Simulation summary

Q: What does r²SCAN+U+rVV10 give for FeRu$_2$(CO)$_6$Cl$_6$·3H$_2$O [P-1, #2]?
A: The main component V$_{zz}$ of the EFG tensor at Fe is 17.9 ×10²¹ V/m² and the quadrupole asymmetry parameter for iron is 0.09.

Task: estimate the optB88-vdW result for ordered CdS$_{0.75}$Se$_{0.25}$ [I4/mmm, #139] (remark: without LO-TO splitting).
Answer: highest-frequency Γ mode without LO–TO splitting 234 cm⁻¹

Task: estimate the r²SCAN result for Al2 C1 N1 Y6 [Fm-3m, #225].
Answer: main component V$_{zz}$ of the EFG tensor at Y -19.2 ×10²¹ V/m², quadrupole asymmetry parameter for yttrium 0.00, main component V$_{zz}$ of the EFG tensor at Al 0.00 ×10²¹ V/m², main component V$_{zz}$ of the EFG tensor at C 0.00 ×10²¹ V/m² and main component V$_{zz}$ of the EFG tensor at N 0.00 ×10²¹ V/m²

Task: estimate the r²SCAN shifted to the HSE06 gap result for potassium barium iridium hydride (KBaIrH$_6$) [F-43m, #216].
Answer: absorption threshold for vertical transitions at α = 10 μm⁻¹ 5.31 eV, linear absorption coefficient (direct transitions, 589 nm) 0.00 per μm and limiting efficiency of a 0.5-micrometre-thick solar cell based on the direct absorption spectrum 0.0 %

Q: What does r²SCAN+rVV10 give for rubidium indium tin chloride (RbInSnCl$_6$) [P312, #149]?
A: The mean energy of the filled tin 5s states measured from the valence band edge is -4.23 eV, the Sn 5p orbital occupancy per atom is 1.3, the Cl 3p orbital occupancy per atom is 5.5 and the mean energy of the filled chlorine 3p states measured from the valence band edge is -2.41 eV.

Q: What does r²SCAN+rVV10 with HSE06 band edges give for R-3m Ba3Nb2O8(01-12) on Fd-3m Si(100), fit 2?
A: The VBM of Ba$_3$Nb$_2$O$_8$ relative to Si is -2.84 eV and the CBM of Ba$_3$Nb$_2$O$_8$ relative to Si is 2.24 eV.

Task: estimate the r²SCAN+D3(BJ) result for the (100) surface of barium aluminum telluride (BaAl$_2$Te$_4$) [P4/nbm, #125] (slab thickness = 4.2 Å).
Answer: VBM depth below vacuum 5.4 eV

Task: estimate the r²SCAN+rVV10 result for strontium tin sulfide (Sr$_2$SnS$_4$) [Pnma, #62].
Answer: ratio of bulk modulus to shear modulus 2.81, longitudinal speed of sound 4.10 km s⁻¹, transverse acoustic velocity 2.02 km s⁻¹, average elastic wave velocity v$_m$ 2.26 km s⁻¹, T$_D$ 217 K and lower limit of lattice thermal conductivity 0.47 W m⁻¹ K⁻¹

Q: What does HSE06 give for Rb3CeNb2O8 [P-3m1]?
A: The calculated E$_g$ (direct) is 3.45 eV.

Q: What does r²SCAN+rVV10 give for As2 Ge1 S5 [Cc, #9] (nonmagnetic calculation)?
A: The calculated density is 3.20 g/cc and the cohesive energy E$_c$ is 3.41 eV atom⁻¹.

Experiment gives ZrGe2 (Cmcm) a volume of 17.78 Å³/atom (diffraction).
Q: What does r²SCAN give for ZrGe2 [I4/mmm]?
A: The atomic volume is 18 Å3/atom.

Task: estimate the r²SCAN result for 193Ir Mössbauer spectroscopy of iridium palladium zinc boride (Ir$_8$PdZnB$_6$) [Pmmm, #47].
Answer: average isomer shift relative to Ir metal -0.45 mm/s

Task: estimate the r²SCAN with spin–orbit coupling result for electrons in ScNbS4 [C2/m] (remark: The undoped crystal's own electrons and holes change the coefficient by 10 μV/K or more up to 10¹⁹ per cm³ at 300 K, up to 10²⁰ at 600 K and up to 10²⁰ at 900 K, and the second set's often at heavier doping and lower temperature too. Those values hang on the gap, and on giving electrons and holes the same relaxation time. r2SCAN usually makes a gap too narrow. HSE06 gives these bands a gap of 0.32 eV).
Answer: S (300 K, doping 1e+18 cm⁻³) -28 μV/K, S (300 K, doping 1e+19 cm⁻³) -61 μV/K, S (300 K, doping 1e+20 cm⁻³) -118 μV/K and S (300 K, doping 1e+21 cm⁻³) -41 μV/K

Q: What does LDA give for palladium tin telluride (Pd$_5$SnTe$_2$) [I4/mmm, #139] ((001) plane strained biaxially by +2%)?
A: The calculated band gap is 0.0 eV.

Task: estimate the LDA result for As1 Mg4 N6 P1 [Cm, #8].
Answer: direction-averaged hole mass m$_h$ (harmonic mean) 1.333 m₀

Task: estimate the PBEsol result for NaCu3S2 [R-3m].
Answer: electronic density of states near the Fermi level (within about 0.2 eV) 0.100 states/eV per atom

Task: estimate the r²SCAN result for copper beryllium aluminum sulfide (CuBe$_2$AlS$_4$) [Pmn2$_1$, #31].
Answer: calculated band gap 3.1 eV

Task: estimate the r²SCAN result for the Ta-W-Mo compound TaWMo [Fmm2, #42].
Answer: Ta-5d N(E$_F$) per eV per Ta atom 0.40, W-5d N(E$_F$) per eV per W atom 0.33 and Mo-4d N(E$_F$) per eV per Mo atom 0.36

Task: estimate the HSE06 with spin–orbit coupling result for the junction between ZnTe and Hg$_x$Cd$_{1-x}$Se (x = 0.375) (substrate: GaSb(001)).
Answer: CBM of Hg$_{0.375}$Cd$_{0.625}$Se relative to ZnTe -1.774 eV, VBM of ZnTe relative to Hg$_{0.375}$Cd$_{0.625}$Se 0.520 eV, calculated band gap E$_g$ of ZnTe 1.959 eV and calculated band gap E$_g$ of Hg$_{0.375}$Cd$_{0.625}$Se 0.705 eV

Q: What does PBEsol+DMFT give for the Y-Fe-Cd compound YFeCd$_5$ [P4/mmm, #123] (remark: not the ground state)?
A: The maximum PM-phase persistent d-shell moment is 2.171 μB and the largest instantaneous d-shell moment m$_{inst}$ is 2.395 μB.

Task: estimate the PBEsol result for ordered GeZr$_{0.5}$Ti$_{0.5}$O$_4$ [Cmm2, #35] (remark: without LO-TO splitting).
Answer: highest-frequency Γ mode without LO–TO splitting 798 cm⁻¹

Task: estimate the r²SCAN with spin–orbit coupling result for positive charge carriers (holes) in rubidium lead oxide (Rb$_2$PbO$_3$) [Cmc2$_1$, #36] (remark: The holes are so heavy that they may hop rather than move in bands, which the calculation assumes).
Answer: maximum PF/τ at 300 K 11 ×10¹⁰ W/(m K² s), maximum PF/τ at 600 K 12 ×10¹⁰ W/(m K² s) and maximum PF/τ at 900 K 10 ×10¹⁰ W/(m K² s)

Q: What does r²SCAN give for Sr2GaO3Br [P4/nmm] (at 9 GPa)?
A: The lattice constant a is 3.832 angstrom, the c-axis length is 14.36 angstrom, the calculated density is 5.873 g/cc, the avg. NN distance r$_{NN}$ is 2.213 angstrom and the average Sr-site bond length (first coordination sphere) is 2.624 angstrom.

Task: estimate the r²SCAN+rVV10 result for rubidium sodium indium arsenide (Rb$_2$NaInAs$_2$) [Ibam, #72].
Answer: mean energy of the filled arsenic 4s states measured from the valence band edge -9.51 eV, As 4p orbital occupancy per atom 4.3 and mean energy of the filled arsenic 4p states measured from the valence band edge -1.27 eV